First-principles data

formula & symmetry & system & functional & remark & result & measured \\
\hline
GaNbHfC & No. 187 & constrained to the TiNbGaC lattice & r2SCAN & - & average nearest-neighbor distance ⟨d$_{NN}$⟩ 2.325 angstrom; average distance from the Hf site to its 3 nearest neighbors 2.192 angstrom & - \\
TbAuAl2 & Cmcm & - & r2SCAN & - & mass per unit volume 8.80 g/cm³; ΔE vs. competing phases 14 meV/atom; DOS at the Fermi level 0.25 per eV per atom & - \\
AgY$_5$Se$_8$ & No. 216 & - & r²SCAN+rVV10 shifted to the HSE06 gap & - & absorption coefficient at 589 nm from direct transitions 0.00 per μm; theoretical maximum power conversion efficiency of a 0.5 μm thick solar cell from direct absorption 8.3 % & - \\
Be$_2$ZnTe$_3$ & No. 9 & - & r2SCAN & - & largest ω$_{LO}$ among the polar modes 475 cm^-1 & - \\
Ni$_4$Ti$_2$HfAs$_4$ & No. 6 & - & r2SCAN & - & elastic stiffness constant C$_{11}$ 219 GPa; elastic stiffness constant C$_{12}$ 105 GPa; elastic stiffness constant C$_{13}$ 104 GPa; elastic stiffness constant C$_{22}$ 237 GPa; elastic stiffness constant C$_{23}$ 116 GPa; elastic stiffness constant C$_{33}$ 272 GPa & - \\
VTa$_2$O$_6$ & No. 141 & (100) surface & r2SCAN & - & work function Φ 3.5 eV & - \\
SnPt$_6$Mg$_5$ & No. 65 & - & r2SCAN & - & elastic stiffness constant C$_{44}$ 82.6 GPa; elastic stiffness constant C$_{55}$ 82.6 GPa; elastic stiffness constant C$_{66}$ 92.5 GPa & - \\
SnLa$_2$O$_2$S$_3$ & No. 62 & valence-band holes & r²SCAN + SOC & - & thermoelectric power (TEP) at 900 K with doping of 1e+18 per cubic centimetre 728 uV/K; thermoelectric power (TEP) at 900 K with doping of 1e+19 per cubic centimetre 530 uV/K; thermoelectric power (TEP) at 900 K with doping of 1e+20 per cubic centimetre 337 uV/K; thermoelectric power (TEP) at 900 K with doping of 1e+21 per cubic centimetre 164 uV/K & - \\
ordered K$_2$NaSb$_{0.5}$As$_{0.5}$ & No. 187 & temperature: 300 K & r²SCAN+rVV10 & - & phonon thermal conductivity 1.0 W/(m·K); isotopically pure lattice thermal conductivity 1.0 W/(m·K); lattice thermal conductivity at a grain size of 100 nm 0.83 W/(m·K); phonon thermal diffusivity 0.85 mm²/s; constant-volume heat capacity 1.18 MJ/(m³ K); heat-capacity-weighted relative anharmonic linewidth (% of phonon frequency) 4.2 & - \\
MnP$_4$O$_{11}$ & No. 14 & - & r²SCAN+U & - & bulk modulus K 37 GPa & - \\
RhCe$_2$Si$_3$ & No. 191 & - & r2SCAN & - & site-projected magnetic moment of Rh -0.05 μB & - \\
NaAsS2 & P21/c & at 300 K & r2SCAN & - & v$_{median}$ of heat carriers along the axis of smallest κ 1.2 km s⁻¹; median lifetime of heat-carrying phonons along the direction of lowest thermal conductivity 7.2 ps & - \\
ZnSiPSb & No. 9 & (001) biaxial strain, ε = +0.75% & TASK & - & theoretical E$_g$ 1.4 eV & - \\
Cs2W3O9(TeO3) & P63 & - & r²SCAN+D4 & - & mean atomic volume 16 Å³/atom & volume 16.03 Å³/atom (296 K, diffraction) \\
Ta$_2$Sr$_2$O$_5$N & No. 123 & - & r2SCAN & - & reflectance dip wavelength 620 nm; R at the reflectance dip 3 % & - \\
Al$_2$MgSiN$_4$ & No. 121 & Vac$_{Al}$ defect, optimal growth conditions for forming the defect & r²SCAN with HSE06 band edges & - & E$_{form}$ at the VBM (q = +3) 4.89 eV; E$_{form}$ at the VBM (q = +2) 6.19 eV; E$_{form}$ at the VBM (q = -2) 11.73 eV; E$_{form}$ at the VBM (q = -3) 15.13 eV & - \\
Ir$_2$Ag$_2$O$_5$ & No. 12 & - & r2SCAN & - & mass per unit volume 10.52 g/cm³; ΔE vs. competing phases 48 meV/atom; cohesive energy 4.43 eV per atom; DOS at the Fermi level 0.45 per eV per atom & - \\
Bi$_2$BaF$_8$ & No. 12 & (001) surface, terminated by BaF$_2$ over F, from the bulk band edges & HSE06 & - & valence band maximum below the vacuum level 7.0 eV & - \\
C7H13NO2 & P-1 & - & r²SCAN+rVV10 & - & principal component of the electric field gradient at the nitrogen site 2.56 ×10²¹ V/m²; electric field gradient asymmetry η at the nitrogen nucleus 0.26; absolute value of the nuclear quadrupole coupling constant of nitrogen 1.26 MHz; highest ν$_{NQR}$(N) 1.03 MHz & - \\
SnInNaS$_4$ & No. 82 & H$_{i}$ defect & r²SCAN+rVV10 with HSE06 band edges & - & no. of unpaired e⁻ (charge +1) 0.00; no. of unpaired e⁻ (charge 0) 1; no. of unpaired e⁻ (charge -1) 0.00 & - \\
Hf2Al4C5 & R-3m & - & r2SCAN & - & average Hf Bader charge 2.10 e; average Al Bader charge 2.37 e; average C Bader charge -2.74 e & - \\
PtPd$_3$Ba$_4$ & No. 25 & - & r2SCAN & - & ω$_p$ 1.24 eV; v$_F$,rms 4.08 ×10⁵ m/s; product of electrical resistivity ρ and carrier mean free path λ 140 ×10⁻¹⁶ Ω m²; minimum plasma energy ħω_p 1.03 eV; plasma frequency along the direction where it is highest 1.55 eV; ρλ along the most favorable axis 97.2 ×10⁻¹⁶ Ω m² & - \\
γ-elemental sulfur & No. 13 & - & r²SCAN+rVV10 & - & DOS effective mass m$_d$* of the conduction band 4.3 m₀; effective density of states at the conduction band edge at room temperature 2.2e+20 cm^-3; energy separation between the two lowest conduction bands 0.00 eV; hole effective mass 2.1 m₀; density-of-states mass m$_d$* for holes 3.4 m₀; N$_V$ (300 K) 1.5e+20 cm^-3 & - \\
Ta(110) (Im-3m)/Pb$_2$ZrTiO$_6$(110) (I4mm) [perovskite (100)] interface & - & - & r²SCAN+rVV10 & this method failed a lab check: work of separation & separation work 2.28 J/m² & - \\
PdGeS & No. 29 & - & r2SCAN & - & elastic stiffness constant C$_{11}$ 234 GPa; elastic stiffness constant C$_{12}$ 64.8 GPa; elastic stiffness constant C$_{13}$ 60.6 GPa; elastic stiffness constant C$_{22}$ 233 GPa; elastic stiffness constant C$_{23}$ 53.9 GPa; elastic stiffness constant C$_{33}$ 241 GPa & - \\
VSbO5 & C2/c & - & PBEsol & - & low-frequency dielectric constant 10 & - \\
MgAu2Zn & I-4m2 & - & r2SCAN & - & N(E$_F$) including spin-orbit coupling 0.19 per eV per atom & - \\
ScAgGeS$_3$ & No. 63 & - & r2SCAN & - & principal component of the electric field gradient at the germanium site -7.47 ×10²¹ V/m²; electric field gradient asymmetry η at the germanium nucleus 1; absolute value of the nuclear quadrupole coupling constant of germanium 35.4 MHz; highest ν$_{NQR}$(Ge) 5.40 MHz & - \\
ordered Mg$_{0.5}$Cd$_{0.5}$Te$_{0.5}$Se$_{0.5}$ & No. 160 & Al$_{Mg}$ defect & r²SCAN+rVV10 with HSE06 band edges & further charges may be stable & no. of unpaired e⁻ (charge +1) 0.00; no. of unpaired e⁻ (charge 0) 1 & - \\
Pd$_2$Pt$_2$La$_2$P$_3$ & No. 119 & - & PBEsol & - & average DOS within approximately ±0.2 eV of the Fermi level 0.239 states/eV per atom & - \\
Bi$_2$Sr$_2$O$_5$ & No. 11 & - & G0W0 from r²SCAN (with r²SCAN's spin-orbit coupling added) & - & theoretical E$_g$^dir (G0W0+SOC) 3.99 eV; theoretical G0W0+SOC direct–fundamental gap difference 0.06 eV & - \\
NaTlZn2Br6 & C2/c & - & r²SCAN+rVV10 & - & bromine 4p band centre (filled states only, valence band top at zero) -1.90 eV & - \\